{"formula": "B2 PdCu", "sg": "Pm-3m", "case": "-1.2% biaxial strain in the (001) plane", "xc": "SevenNet-0 (machine-learned potential)", "lowest ω_opt(Γ) (< 0 if imaginary) [1/cm]": 193.8}
{"formula": "nickeline (NiAs)", "sg": "P6₃/mmc, No. 194", "case": "+1.5% axial strain along [0001] at fixed cross-section", "xc": "GGA-PBEsol", "lowest ω_opt(Γ) (< 0 if imaginary) [1/cm]": 115.3}
{"formula": "cubic InP", "sg": "F4̄3m, No. 216", "case": "-0.75% uniaxial strain parallel to [001]", "measured": "InP (F-43m): thermal conductivity = 0.68 W/(cm K), or 68 W/(m K) (300 K, n-type); unstrained InP (F-43m): thermal conductivity = 68 W/(m K) (300 K, handbook value), thermal conductivity = 67 W/(m K) (298 K)", "xc": "GGA-PBEsol", "lowest ω_opt(Γ) (< 0 if imaginary) [1/cm]": 295.3, "average κL at 300 K [W/(m·K)]": 62.91, "phonon thermal conductivity perpendicular to the c-axis at 300 K [W/(m·K)]": 62.83, "c-axis lattice thermal conductivity at 300 K [W/(m·K)]": 63.09, "average lattice thermal conductivity of the isotopically pure crystal at 300 K [W/(m·K)]": 63.56}
{"formula": "O2 Si1", "sg": "Cc, No. 9", "xc": "GGA-PBEsol", "lowest ω_opt(Γ) (< 0 if imaginary) [1/cm]": 40.71}
{"formula": "Ag1 Al1 Li5 Sn1", "sg": "R3m, No. 160", "xc": "PET-OMat-S (machine-learned potential)", "lowest ω_opt(Γ) (< 0 if imaginary) [1/cm]": 96.75}
{"formula": "calcite-type CdCO₃", "case": "at 12 GPa", "xc": "GGA-PBEsol", "lowest ω_opt(Γ) (< 0 if imaginary) [1/cm]": -37.86}
{"formula": "Ge1 Pt1", "sg": "P6₃/mmc, No. 194", "xc": "GGA-PBEsol", "lowest ω_opt(Γ) (< 0 if imaginary) [1/cm]": 52.45}
{"formula": "Sb2 Sr1 Zn2", "sg": "P3̄m1, No. 164", "xc": "GGA-PBEsol", "lowest ω_opt(Γ) (< 0 if imaginary) [1/cm]": 39.80}
{"formula": "half-Heusler LiMgP", "sg": "F4̄3m, No. 216", "xc": "WC", "lowest ω_opt(Γ) (< 0 if imaginary) [1/cm]": 302.9}
{"formula": "Al3 Cu1 Ni1", "sg": "P3m1, No. 156", "xc": "r²SCAN", "lowest ω_opt(Γ) (< 0 if imaginary) [1/cm]": 170.3}
{"formula": "hcp Mg", "sg": "P6₃/mmc, No. 194", "case": "biaxially strained by +3% in the (101̄0) plane", "xc": "PBE+rVV10L", "lowest ω_opt(Γ) (< 0 if imaginary) [1/cm]": 108.3}
{"formula": "AlTiC2", "sg": "R-3m", "xc": "GGA-PBEsol", "lowest ω_opt(Γ) (< 0 if imaginary) [1/cm]": 225.0, "phonon contribution to the basal-plane electrical resistivity at 300 K [uOhm cm]": 12.25, "phonon resistivity ρph parallel to c at T = 300 K [uOhm cm]": 22.64, "λep": 0.507, "electron mean free path λ (300 K) [nm]": 6.851}
{"formula": "CdMg2N2", "sg": "P-3m1", "xc": "CHGNet 0.3.0+D3(BJ) (machine-learned potential)", "lowest ω_opt(Γ) (< 0 if imaginary) [1/cm]": 111.7}
{"formula": "Ca1 Mg2 Sb2", "sg": "P3̄m1, No. 164", "case": "biaxially strained by -1.5% in the (0001) plane", "measured": "unstrained Ca1 Mg2 Sb2 (P-3m1): thermal conductivity = 4.55 W/(m K) (polycrystal, 295 K, laser flash)", "xc": "GGA-PBEsol", "lowest ω_opt(Γ) (< 0 if imaginary) [1/cm]": 79.42, "average κL at 300 K [W/(m·K)]": 5.410, "phonon thermal conductivity perpendicular to the c-axis at 300 K [W/(m·K)]": 5.282, "c-axis lattice thermal conductivity at 300 K [W/(m·K)]": 5.665, "average lattice thermal conductivity of the isotopically pure crystal at 300 K [W/(m·K)]": 5.468}
{"formula": "ScAlGaN3", "sg": "P3m1", "xc": "PET-MAD-S 1.6 (machine-learned potential)", "lowest ω_opt(Γ) (< 0 if imaginary) [1/cm]": 140.6, "average κL at 300 K [W/(m·K)]": 10.22, "phonon thermal conductivity perpendicular to the c-axis at 300 K [W/(m·K)]": 10.63, "c-axis lattice thermal conductivity at 300 K [W/(m·K)]": 9.388, "average lattice thermal conductivity of the isotopically pure crystal at 300 K [W/(m·K)]": 10.27}
{"formula": "wurtzite HgS", "sg": "P63mc", "case": "-1.2% uniaxial strain along [11-20]", "xc": "BLYP", "lowest ω_opt(Γ) (< 0 if imaginary) [1/cm]": 26.30}
{"formula": "Al1 Ga2 P3", "sg": "P3m1, No. 156", "case": "biaxially strained by +1.2% in the (0001) plane", "xc": "MACE-MPA-0+D3(BJ) (machine-learned potential)", "lowest ω_opt(Γ) (< 0 if imaginary) [1/cm]": 48.75}
{"formula": "Nb2 P3 Ta1", "sg": "Amm2, No. 38", "xc": "PET-OMat-S (machine-learned potential)", "lowest ω_opt(Γ) (< 0 if imaginary) [1/cm]": 102.5}
{"formula": "Al1 As1 C1 W1", "sg": "P3m1, No. 156", "xc": "PET-OMAD-S (machine-learned potential)", "lowest ω_opt(Γ) (< 0 if imaginary) [1/cm]": 82.88}
{"formula": "magnesite (MgCO₃)", "case": "at 3 GPa", "measured": "MgCO3 (magnesite, R-3c) at ambient pressure: thermal conductivity = 5.83 W/(m K) (polycrystal, 298 K, average over crystal orientations), thermal conductivity = 5.84 W/(m K) (293 K), thermal conductivity = 5.83 W/(m K) (polycrystal, 298 K)", "xc": "GGA-PBEsol", "lowest ω_opt(Γ) (< 0 if imaginary) [1/cm]": 223.0, "average κL at 300 K [W/(m·K)]": 18.27, "phonon thermal conductivity perpendicular to the c-axis at 300 K [W/(m·K)]": 18.24, "c-axis lattice thermal conductivity at 300 K [W/(m·K)]": 18.33, "average lattice thermal conductivity of the isotopically pure crystal at 300 K [W/(m·K)]": 18.64}
{"formula": "Al1 Co1 Rh1 Ti1", "sg": "P4mm, No. 99", "xc": "MACE-MPA-0 (machine-learned potential)", "lowest ω_opt(Γ) (< 0 if imaginary) [1/cm]": 145.3}
{"formula": "C4 Ta1 Zr3", "sg": "P6̄m2, No. 187", "xc": "LDA", "lowest ω_opt(Γ) (< 0 if imaginary) [1/cm]": 137.0}
{"formula": "InAl2PAs2", "sg": "I-4m2", "xc": "GGA-PBEsol", "lowest ω_opt(Γ) (< 0 if imaginary) [1/cm]": 62.61}
{"formula": "Al1 Co1 Rh1 Ta1", "sg": "P4mm, No. 99", "xc": "GGA-PBEsol", "lowest ω_opt(Γ) (< 0 if imaginary) [1/cm]": 131.3, "phonon contribution to the basal-plane electrical resistivity at 300 K [uOhm cm]": 21.15, "phonon resistivity ρph parallel to c at T = 300 K [uOhm cm]": 14.36, "electron mean free path λ (300 K) [nm]": 7.501}
{"formula": "zinc-blende AlAs", "case": "+4.5% axial strain along [001] at fixed cross-section", "xc": "SevenNet-0 (machine-learned potential)", "lowest ω_opt(Γ) (< 0 if imaginary) [1/cm]": 268.5}
{"formula": "B1 Ge1 Li1 O4", "sg": "I4̄, No. 82", "case": "biaxially strained by +2.4% in the (001) plane", "xc": "SevenNet-0 (machine-learned potential)", "lowest ω_opt(Γ) (< 0 if imaginary) [1/cm]": 215.6}
{"formula": "In1 N2 Sc1", "sg": "P3m1, No. 156", "xc": "PET-MAD-S 1.6 (machine-learned potential)", "lowest ω_opt(Γ) (< 0 if imaginary) [1/cm]": 128.4}
{"formula": "Al1 Cu1 Ru2", "sg": "Pmm2, No. 25", "xc": "MACE-MPA-0 (machine-learned potential)", "lowest ω_opt(Γ) (< 0 if imaginary) [1/cm]": 84.76}
{"formula": "Pt2Si", "sg": "I4/mmm", "case": "at 1.5 GPa", "measured": "Pt2Si (I4/mmm): resistivity = 35.2 μΩ cm (film, 295 K, four-point probe)", "xc": "GGA-PBEsol", "lowest ω_opt(Γ) (< 0 if imaginary) [1/cm]": 139.2, "phonon contribution to the basal-plane electrical resistivity at 300 K [uOhm cm]": 4.608, "phonon resistivity ρph parallel to c at T = 300 K [uOhm cm]": 3.435, "λep": 0.262, "electron mean free path λ (300 K) [nm]": 36.59}
{"formula": "C1 Si1", "sg": "P6̄m2, No. 187", "case": "biaxially strained by -0.5% in the (0001) plane", "xc": "LDA", "lowest ω_opt(Γ) (< 0 if imaginary) [1/cm]": 70.71}
{"formula": "Mo2 Nb1 Zr1", "sg": "Fm3̄m, No. 225", "xc": "MACE-MPA-0 (machine-learned potential)", "lowest ω_opt(Γ) (< 0 if imaginary) [1/cm]": 144.4}
{"formula": "HfSSe", "sg": "P3m1", "xc": "PBE+D3(BJ)", "lowest ω_opt(Γ) (< 0 if imaginary) [1/cm]": 109.4}